Computed values

Within r²SCAN+rVV10, Ba2Pa(SH)S4 (Cmc2_1, No. 36) is found to have a ΔE_hull of 18 meV/atom, a cohesive energy of 5.09 eV atom⁻¹, a theoretical density of 4.85 g/cm^3 and a formation energy with SOC of -1.874 eV atom⁻¹.
Within r²SCAN, Nb3NiAl3Ge2 (P-62m) is found to have a plasma frequency of 2.02 eV, a √⟨v_F²⟩ of 3.03 ×10⁵ m/s, a λ × ρ0 of 37.7 ×10⁻¹⁶ Ω m², a ħω_p,min of 1.85 eV, a largest principal plasma frequency of 2.33 eV and a resistivity–mean free path product along the best axis of 28.0 ×10⁻¹⁶ Ω m².
Within r²SCAN and r²SCAN+rVV10, ZnIn2TeSe3 (P1) (remark: signs depend on the cell's orientation) is found to have a Pockels coefficient r53 of -0.25 pm/V, a Pockels coefficient r62 of 0.24 pm/V, a Pockels coefficient r21 of 0.20 pm/V, a Pockels coefficient r12 of -0.15 pm/V, a Pockels coefficient r61 of -0.05 pm/V and a Pockels coefficient r42 of -0.04 pm/V.
Within r²SCAN+rVV10, tungstenite (WS2) (P6_3/mmc, No. 194) (at T = 300 K) is found to have a third-order anharmonic force in classically sampled thermal configurations as a percent of the harmonic force of 12, a four-phonon share of heat-carrying phonon scattering in per cent of 5 and an off-diagonal contribution to lattice thermal conductivity in percent of 0.00.
Sc2IrO6 (P4_2/mnm, No. 136) was studied in r²SCAN and HSE06, where its centre of the most intense infrared absorption band equals 552 1/cm, its maximum IR mode intensity equals 4264 km/mol, its total infrared intensity equals 15542 km/mol and its frequency of the highest polar LO mode equals 780 1/cm.
Within r²SCAN, TaO2 (I41/amd) is found to have an ε″ (interband, 3 eV) of 4.6 and an ε″ (interband, 5 eV) of 2.2.
Within a Pourbaix diagram (r²SCAN, with tabulated energies of ions and oxides), Sc17Ti18N36 (C2/m, No. 12) (pH: 7) is found to have a thermodynamic driving force for aqueous decomposition at pH 7 and a potential of 1.23 V of 3.23 eV atom⁻¹, a mole fraction of constituent elements other than O and H leached or evolved as gas at 1.23 V, pH 7 of 51 % and a volume of O-bearing solid corrosion products normalized to the volume of material consumed (pH 7, 1.23 V) of 1.6.
AgAuZn4 (F-43m) was studied in r²SCAN, where its ε″ (interband, 3 eV) equals 12 and its ε″ (interband, 5 eV) equals 4.1.
MoBO4 (I4_1/amd, No. 141) was studied in r²SCAN+U, where its ΔEf equals -2.21 eV atom⁻¹.
Ca2CoCu3Ge4 (P-4m2) was studied in r²SCAN, where its ΔEf equals -0.36 eV atom⁻¹.
Within r²SCAN+rVV10, C12H16Cl2MnN2O3 (P-1) is found to have a mean Bader charge on nitrogen atoms of -1.37 e, a mean Bader charge on hydrogen atoms of 0.22 e, a mean Bader charge on manganese atoms of 1.49 e, a mean Bader charge on carbon atoms of 0.25 e, a mean Bader charge on oxygen atoms of -1.23 e and a mean Bader charge on chlorine atoms of -0.75 e.
Ta4Pt3 (P6/mmm, No. 191) (same cell size and shape as Ta4Co3) was studied in r²SCAN, where its average nearest-neighbor distance ⟨dNN⟩ equals 2.517 angstrom and its mean bond length between the Pt site and its 12 nearest neighbours equals 2.669 angstrom.
Within r²SCAN+rVV10, a-Zr0.6La0.4O1.8 (remark: a learned potential made the glass) is found to have an ε∞ of 4.44 and a static permittivity εs of 25.3.
Within r²SCAN, SrMnAsF (P4/nmm, No. 129) is found to have an absolute value of eQV_zz/h at the manganese nucleus of 15.2 MHz, a Mn NQR frequency ν_NQR (highest line) of 4.55 MHz, a main component Vzz of the EFG tensor at As of -3.12 ×10²¹ V/m², an EFG asymmetry parameter η at the As site of 0.00, an absolute value of eQV_zz/h at the arsenic nucleus of 23.5 MHz and an As NQR frequency ν_NQR (highest line) of 11.7 MHz.
Within r²SCAN, Sr2LaMg (P4mm, No. 99) (remark: metallic, and in good metals electrons carry most of the heat) is found to have a bulk-to-shear modulus ratio of 1.49, a longitudinal speed of sound of 3.24 km s⁻¹, a transverse speed of sound of 1.93 km s⁻¹, a mean sound velocity vm of 2.14 km s⁻¹, a Debye temperature of 181 K and a minimum lattice contribution to the thermal conductivity of 0.32 W/mK.
Within r²SCAN+rVV10, amorphous Al-P-B-O (cation ratio Al:P:B = 65:24:11) (remark: a learned potential made the glass) is found to have a cv (harmonic, 100 K) of 0.254 kJ/(kg K), a cv (harmonic, 150 K) of 0.415 kJ/(kg K), a cv (harmonic, 200 K) of 0.556 kJ/(kg K), a cv (harmonic, 250 K) of 0.673 kJ/(kg K), a cv (harmonic, 300 K) of 0.770 kJ/(kg K) and a cv (harmonic, 400 K) of 0.912 kJ/(kg K).